Calculated properties

Within r²SCAN + spin-orbit coupling, tetragonal Mg4GeSi (P4/mmm, tetragonal) (remark: The undoped crystal's own electrons and holes change the coefficient by 10 μV/K or more up to 10¹⁹ per cm³ at 600 K and up to 10²⁰ at 900 K, and the second set's often at heavier doping and lower temperature too. Those values hang on the gap, and on giving electrons and holes the same relaxation time. r2SCAN usually makes a gap too narrow. HSE06 gives these bands a gap of 0.39 eV) is found to have a thermoelectric power of the undoped crystal parallel to the a axis at 300 K of -23 uV/K, a thermoelectric power of the undoped crystal parallel to the a axis at 600 K of 11 uV/K, a thermoelectric power of the undoped crystal parallel to the a axis at 900 K of 7 uV/K, a thermoelectric power of the undoped crystal parallel to the c axis at 300 K of -143 uV/K, a thermoelectric power of the undoped crystal parallel to the c axis at 600 K of -31 uV/K and a thermoelectric power of the undoped crystal parallel to the c axis at 900 K of -1 uV/K. orthorhombic Zr2PdSi2 (Immm, orthorhombic) (uniaxial strain ∥ [010]: +3%) was studied in GGA-PBEsol, where its theoretical energy gap equals 0.0 eV. cubic ZnO (zinc oxide) (F-43m, cubic) was studied in HSE, where its theoretical energy gap equals 2.4 eV. As measured, ZnO (F-43m) has a band gap of 3.27 eV (zinc blende). Within GGA-PBEsol, thortveitite (scandium disilicate) (C2/m, monoclinic) (-3% (100) biaxial strain) is found to have a V/N of 11 Å³ per atom. Experiment gives unstrained Sc2Si2O7 (C2/m) a volume of 11.47 Å³/atom (diffraction). monoclinic NiCoO2 (P21/m, monoclinic) (double counting: following, bands: r2scan, kelvin: 600) was studied in r²SCAN+DMFT at 600 K (remark: with mostly assumed scattering), where its electronic thermal conductivity κe in the paramagnetic state at 600 K from DMFT equals 6.2 W/mK. Within r²SCAN+rVV10, monoclinic AgIn5Se8 (C2, monoclinic) is found to have an E_above_hull of 1 meV atom⁻¹, a cohesion energy of 3.34 eV/atom and a density of 5.50 g/cm^3. The neutral V(S) defect in rhombohedral SrPm4S5 (R-3m, rhombohedral) (at the S-rich extreme) was studied in r²SCAN, where its formation energy E_f equals 4.6 eV. β-MnS (F-43m) was studied in r²SCAN and HSE06, where its electronic contribution to the dielectric constant equals 5.08, its ionic contribution to the dielectric constant equals 2.52, its n equals 2.25, its birefringence equals 0.000, its electronic zero-frequency reflectivity R(0) equals 0.148 and its electronic contribution to the polarizability equals 5.85 Å³ per formula unit. Experiment gives MnS (Fm-3m) a refractive index of 2.78 (at 589.3 nm). Experiment gives MnS (α, Fm-3m) an electronic permittivity of 6.2.